Computed values

NiRu2Rh2 (C2/c)
functional: DFT-r2SCAN
hull distance: 72 meV atom⁻¹
cohesive energy: 5.56 eV/atom
density of states at the Fermi energy: 1.13 per eV per atom
unrenormalized Sommerfeld coefficient γ_0: 13.30 mJ/(mol K²)
D_calc: 11.86 g/cm³

Mg7Zn3 (P63mc)
functional: DFT-r2SCAN
hull distance: 43 meV atom⁻¹
cohesive energy: 1.67 eV/atom
density of states at the Fermi energy: 0.31 per eV per atom
unrenormalized Sommerfeld coefficient γ_0: 7.4 mJ/(mol K²)
D_calc: 3.02 g/cm³
observed: Mg7Zn3 (amorphous): density = 2.92 g/cm³

GdYAs2 (R-3m)
functional: r²SCAN+rVV10
hull distance: 0.0 meV atom⁻¹
cohesive energy: 5.48 eV/atom
density of states at the Fermi energy: 0.07 per eV per atom
unrenormalized Sommerfeld coefficient γ_0: 0.64 mJ/(mol K²)
D_calc: 6.63 g/cm³

Cu4Al
functional: DFT-r2SCAN
ΔV/V on formation from the elements: -1.20 %
heat of formation: -60.10 kJ/mol
formation energy relative to competing phases: 17.80 kJ/mol
modulus of elasticity: 145.700 GPa
incompressibility: 144.9 GPa
G: 54.7 GPa

LaAgSb2 (P4/nmm)
functional: Eliashberg theory (on r²SCAN's linear response, with PBEsol's spin-orbit correction)
electronic heat capacity coefficient calculated with r2SCAN, after any correction for spin-orbit interaction: 2.35 mJ/(mol K²)
T_c (anisotropic Eliashberg, r2SCAN, any SOC correction included): 1.6 K
r2SCAN e-ph coupling parameter λ (incl. SOC correction, if any): 0.36
T_c from the isotropic Eliashberg equations using r2SCAN with any SOC correction applied: 0.0 K
product λ⟨ω²⟩ of EPC constant and mean square phonon frequency: 44 meV²
r2SCAN logarithmically averaged phonon energy ħω_log, with the spin-orbit coupling correction if any: 9.5 meV
observed: Sommerfeld coefficient = 1.948 mJ/(mol K²) (within the charge-density-wave state, above 1 K, by relaxation calorimetry, on a single crystal)

lithium formate monohydrate (CH3LiO3)
functional: r²SCAN+rVV10
heat capacity at 50 K and constant volume: 21.6 J/(mol K)
heat capacity at 100 K and constant volume: 47.2 J/(mol K)
heat capacity at 200 K and constant volume: 78.4 J/(mol K)
heat capacity at 298 K and constant volume: 99.2 J/(mol K)
heat capacity at 600 K and constant volume: 138.4 J/(mol K)
heat capacity at 1000 K and constant volume: 163.2 J/(mol K)

Sm3BeCrS7 (P63)
functional: DFT-r2SCAN
heat capacity at 50 K and constant volume: 62 J/(mol K)
heat capacity at 100 K and constant volume: 148 J/(mol K)
heat capacity at 200 K and constant volume: 235 J/(mol K)
heat capacity at 298 K and constant volume: 266 J/(mol K)
heat capacity at 600 K and constant volume: 290 J/(mol K)
heat capacity at 1000 K and constant volume: 296 J/(mol K)

MgCrIr4Ga2 (P4/mmm)
functional: DFT-r2SCAN
hull distance: 0.0 meV atom⁻¹
cohesive energy: 5.40 eV/atom
density of states at the Fermi energy: 0.21 per eV per atom
unrenormalized Sommerfeld coefficient γ_0: 4.00 mJ/(mol K²)
D_calc: 14.74 g/cm³
formation enthalpy with spin-orbit coupling: -0.457 eV/atom

chalcopyrite AgAlS2 (I-42d)
functional: DFT-r2SCAN
heat capacity at 50 K and constant volume: 28.0 J/(mol K)
heat capacity at 100 K and constant volume: 50.4 J/(mol K)
heat capacity at 200 K and constant volume: 76.8 J/(mol K)
heat capacity at 298 K and constant volume: 87.6 J/(mol K)
heat capacity at 600 K and constant volume: 96.4 J/(mol K)
heat capacity at 1000 K and constant volume: 98.4 J/(mol K)

Ti5Sn3 (P63/mcm)
functional: PBEsol+DMFT at 600 K with a fixed double counting
share of the density of states projected onto magnetic ions at the poorer gap edge in dynamical mean-field theory (0 if there is no gap or a wide band sets it): 0.00 %
electronic heat capacity coefficient by DMFT: 22.16 mJ/(mol K²)

Ca3IrIn (Fmmm)
functional: DFT-r2SCAN
hull distance: 57 meV atom⁻¹
cohesive energy: 3.57 eV/atom
density of states at the Fermi energy: 0.56 per eV per atom
unrenormalized Sommerfeld coefficient γ_0: 6.65 mJ/(mol K²)
D_calc: 5.32 g/cm³
formation enthalpy with spin-orbit coupling: -0.399 eV/atom

Zr3Ru2Au (P4/mmm)
functional: DFT-r2SCAN
hull distance: 51 meV atom⁻¹
cohesive energy: 6.14 eV/atom
density of states at the Fermi energy: 0.60 per eV per atom
unrenormalized Sommerfeld coefficient γ_0: 8.46 mJ/(mol K²)
D_calc: 10.22 g/cm³
formation enthalpy with spin-orbit coupling: -0.640 eV/atom

MoSbBi (I4/mmm)
functional: PBEsol+DMFT
electronic heat capacity coefficient: 3.978 mJ/(mol K²)

Heusler HfCo2Ga, ε_[111] = -1%, uniaxial
functional: PBEsol+DMFT
electronic heat capacity coefficient: 24.964 mJ/(mol K²)

Y4GeBi2Se (P2/m)
functional: r²SCAN+rVV10
hull distance: 43 meV atom⁻¹
cohesive energy: 5.01 eV/atom
density of states at the Fermi energy: 0.14 per eV per atom
unrenormalized Sommerfeld coefficient γ_0: 2.72 mJ/(mol K²)
D_calc: 6.91 g/cm³
formation enthalpy with spin-orbit coupling: -1.352 eV/atom

La5Sn3 (P63/mcm)
functional: DFT-r2SCAN
hull distance: 0.0 meV atom⁻¹
cohesive energy: 4.51 eV/atom
density of states at the Fermi energy: 0.57 per eV per atom
unrenormalized Sommerfeld coefficient γ_0: 10.64 mJ/(mol K²)
D_calc: 6.27 g/cm³
formation enthalpy with spin-orbit coupling: -0.835 eV/atom

TiHg (101) surface (P4/mmm), 14.4 Å thick film
functional: PBEsol+DMFT
electronic heat capacity coefficient: 13.444 mJ/(mol K²)

BaPd2InGe (P4/nmm), (100) surface, 6.7 Å film
functional: PBEsol+DMFT
electronic heat capacity coefficient: 6.180 mJ/(mol K²)

Pd9Pt2Bi (P4/mmm)
functional: DFT-r2SCAN
hull distance: 26 meV atom⁻¹
cohesive energy: 4.30 eV/atom
density of states at the Fermi energy: 1.00 per eV per atom
unrenormalized Sommerfeld coefficient γ_0: 28.4 mJ/(mol K²)
D_calc: 13.72 g/cm³
formation enthalpy with spin-orbit coupling: -0.073 eV/atom

Sr8ZnAl2 (C2/m)
functional: DFT-r2SCAN
hull distance: 35 meV atom⁻¹
cohesive energy: 2.19 eV/atom
density of states at the Fermi energy: 0.52 per eV per atom
unrenormalized Sommerfeld coefficient γ_0: 13.4 mJ/(mol K²)
D_calc: 3.10 g/cm³

SrYAu2Ge2 (P-3m1)
functional: DFT-r2SCAN
hull distance: 8 meV atom⁻¹
cohesive energy: 4.25 eV/atom
density of states at the Fermi energy: 0.68 per eV per atom
unrenormalized Sommerfeld coefficient γ_0: 9.66 mJ/(mol K²)
D_calc: 8.49 g/cm³
formation enthalpy with spin-orbit coupling: -0.848 eV/atom

AlAs (Pbam)
functional: r²SCAN+rVV10, harmonic, at constant volume
C_v (r2SCAN, harmonic, T = 298 K): 43.8 J/(mol K)
observed: AlAs (F-43m): heat capacity = 45.8 J/(mol K) (300 K)

Sr3Ir4Si4 (Immm)
functional: DFT-r2SCAN
hull distance: 82 meV atom⁻¹
cohesive energy: 5.58 eV/atom
density of states at the Fermi energy: 0.33 per eV per atom
unrenormalized Sommerfeld coefficient γ_0: 8.5 mJ/(mol K²)
D_calc: 8.71 g/cm³
formation enthalpy with spin-orbit coupling: -0.782 eV/atom

MnIr3 (Pm-3m)
functional: PBEsol+DMFT
electronic heat capacity coefficient: 24.692 mJ/(mol K²)